Computed values

Compound & Symmetry & Case & Theory & Remark & Result & measured \\
\hline
LiScAl6 & Fm-3m & - & GGA-PBEsol & - & density of states within about 0.4 eV of the Fermi level 0.333 states/eV per atom; highest zone-centre vibration of the computed cell 367.9 cm⁻¹; energy of mixing from ScAl3 and LiAl3 in the Pm-3m structure 5.123 meV/atom & - \\
PtPdSi2(100) surface & Pmn21 & 5.3 Å slab & GGA-PBEsol & - & density of states within about 0.4 eV of the Fermi level 0.435 states/eV per atom & - \\
Co6PdPtSi8 & R3 & - & r²SCAN+rVV10 & - & density of states within about 0.4 eV of the Fermi level 0.339 states/eV per atom & - \\
hP12-WB2 & P63/mmc & - & SCAN & - & density of states within about 0.4 eV of the Fermi level 0.255 states/eV per atom & - \\
IrPd & P4/mmm & - & r²SCAN & - & density of states within about 0.4 eV of the Fermi level 1.240 states/eV per atom; energy of mixing from Pd and Ir in the Fm-3m structure 188.4 meV/atom & - \\
SrRuO3 & Cmcm & neutral O vacancy (4-fold site), simulation box of 30 atoms & GGA-PBE & - & density of states within about 0.4 eV of the Fermi level 0.691 states/eV per atom & - \\
AlB2-type HfB2 & P6/mmm & - & GGA-PBEsol & - & density of states within about 0.4 eV of the Fermi level 0.092 states/eV per atom; shear modulus (Hill average) 257.0 GPa; Young's modulus (Hill average) 583.1 GPa; elastic constant C11 629.0 GPa; elastic constant C12 64.79 GPa; elastic constant C13 134.4 GPa & shear modulus 223 GPa (ceramic), Young's modulus 480 GPa (hexagonal) \\
Au2Bi & Fd-3m & - & revPBE & - & density of states within about 0.4 eV of the Fermi level 0.275 states/eV per atom & - \\
Ti2CN & P4/nmm & 2 + 2 superlattice & GGA-PBEsol & - & density of states within about 0.4 eV of the Fermi level 0.276 states/eV per atom & - \\
GaSbAl2N2As2 & P3m1 & 1 + 1 superlattice & GGA-PBE & - & density of states within about 0.4 eV of the Fermi level 0.141 states/eV per atom & - \\
Pt & - & - & vdW-DF-cx & doubtful & density of states within about 0.4 eV of the Fermi level 1.514 states/eV per atom & - \\
CaCu5-type LaCu5 & - & Au at the Cu position (8-fold site), doped with 10% gold & r²SCAN & - & density of states within about 0.4 eV of the Fermi level 0.566 states/eV per atom & - \\
KMo2AgC2 & P-6m2 & neutral Mo vacancy, 24-atom cell & LDA & - & density of states within about 0.4 eV of the Fermi level 0.587 states/eV per atom & - \\
Al3S4 & Fd-3m & neutral Al vacancy (6-fold site), simulation box of 56 atoms & r²SCAN & - & density of states within about 0.4 eV of the Fermi level 0.155 states/eV per atom & - \\
La2Pt3Pd3 & P-4m2 & neutral Pt vacancy (next to 4 La, 4 Pd and 4 Pt), simulation box of 32 atoms & LDA & doubtful: the average over energy may be far from the value at the Fermi level itself, and can even change the other way & density of states within about 0.4 eV of the Fermi level 0.357 states/eV per atom & - \\
Fe2CoNi & P4/mmm & - & WC & - & density of states within about 0.4 eV of the Fermi level 1.024 states/eV per atom; spin polarisation near the Fermi level -69.38 %; largest spin moment on one atom 2.766 μB & - \\
Mn2Fe2PdNi11 & Amm2 & under biaxial strain of +2% in the (100) plane & GGA-PBEsol & - & density of states within about 0.4 eV of the Fermi level 0.851 states/eV per atom; spin polarisation near the Fermi level -24.81 %; largest spin moment on one atom 3.326 μB; energy relative to the unstrained cell 6.618 meV/atom; mean in-plane stress, positive in tension 4.648 GPa & - \\
CdAg & Pm-3m & - & GGA-PBEsol & - & density of states within about 0.4 eV of the Fermi level 0.246 states/eV per atom; highest zone-centre vibration of the computed cell 160.2 cm⁻¹ & - \\
In2GaSb3 & P3m1 & Sn substituting for In (site 2 of 2), 1 in 8 & AM05 & doubtful & density of states within about 0.4 eV of the Fermi level 0.127 states/eV per atom & - \\
WReS3Se & P3m1 & - & PBE+D3(BJ) & - & density of states within about 0.4 eV of the Fermi level 0.434 states/eV per atom; spin polarisation near the Fermi level 11.70 %; largest spin moment on one atom 0.372 μB & - \\
AlB2-type ScB2 & P6/mmm & - & GGA-PBEsol & - & density of states within about 0.4 eV of the Fermi level 0.301 states/eV per atom; shear modulus (Hill average) 203.1 GPa; Young's modulus (Hill average) 455.4 GPa; elastic constant C11 513.1 GPa; elastic constant C12 50.94 GPa; elastic constant C13 75.70 GPa & Young's modulus 480 GPa (experiment quoted from Levchenko et al.) \\
Ba2SrHg3 & P-3m1 & - & GGA-PBEsol & - & density of states within about 0.4 eV of the Fermi level 0.704 states/eV per atom; energy of mixing from SrHg and BaHg in the Pm-3m structure 2.254 meV/atom; shear modulus (Hill average) 16.34 GPa; Young's modulus (Hill average) 41.48 GPa; highest zone-centre vibration of the computed cell 93.68 cm⁻¹; Poisson's ratio (Hill average) 0.270 & - \\
ZrV & Pm-3m & - & GGA-PBEsol & - & density of states within about 0.4 eV of the Fermi level 1.558 states/eV per atom; spin polarisation near the Fermi level -9.23 %; largest spin moment on one atom 1.408 μB; energy of mixing from V and Zr in the Im-3m structure 179.0 meV/atom & - \\
ZrTiVN3 & P3m1 & - & GGA-PBE & - & density of states within about 0.4 eV of the Fermi level 0.521 states/eV per atom & - \\